When the scandium selenide ScSe5 [No. 63] is calculated with r2SCAN+rVV10 (remark: metallic, and in good metals electrons carry most of the heat), the Pugh ratio (K/G) is 2.97, the longitudinal wave velocity is 2.97 km/s, the transverse speed of sound is 1.43 km/s, the vm is 1.61 km/s, the θD is 162 K and the κL,min is 0.37 W/(m·K).
We ran r²SCAN on intermetallic TaNb2Sn [No. 131] and found that its DOS(EF) is 1.07 per eV per atom.
When the cerium rhodium arsenide CeRhAs [No. 62] is calculated with rev-vdW-DF2, Reuss's bound, as under hydrostatic pressure, the incompressibility is 90 GPa. Measurements on CeRhAs (Pnma) find a bulk modulus of 70 GPa (250 K, synchrotron powder XRD in a diamond anvil cell to 2.5 GPa).
When intermetallic Zr2NiAl3 [No. 194] is calculated with r²SCAN, the G-modulus is 89.5 GPa, the elastic modulus (E) is 218 GPa, the ν is 0.22, the density ρ is 5.38 g cm⁻³, the bulk modulus is 130 GPa and the universal anisotropy index A^U is 0.01.